Simulation summary

We ran PBE+SOC on ordered In0.5Ga0.5N in #160 (+1.5% uniaxial strain along [0001]) and found that its theoretical electronic band gap is 0.15 eV. Experiment gives In0.5Ga0.5N (alloy, wurtzite, P63mc) a band gap of 1.75 eV (film, 295 K, optical absorption).
When LuRbF4 in #63 is calculated with HSE, the theoretical electronic band gap is 8.25 eV.
When ordered Ga0.5Al0.5N in #166 is calculated with GGA-PBEsol, the theoretical electronic band gap is 2.30 eV.
When Ge3Br2I4 in #164 (+2% biaxial strain in the (0001) plane) is calculated with GW (G0W0 from PBEsol), the theoretical electronic band gap is 2.09 eV.
We ran HSEsol on ZnCuBS3 in #20 and found that its theoretical electronic band gap is 2.85 eV.
When ZnCdHg2S4 in #82 is calculated with HSE, the theoretical electronic band gap is 1.45 eV.
When metaboric acid (HBO2) in #146 is calculated with HSE, the theoretical electronic band gap is 8.40 eV.
We ran GGA-PBE on Cu2La7Ca2Sb9 in #147 and found that its theoretical electronic band gap is 0.00 eV.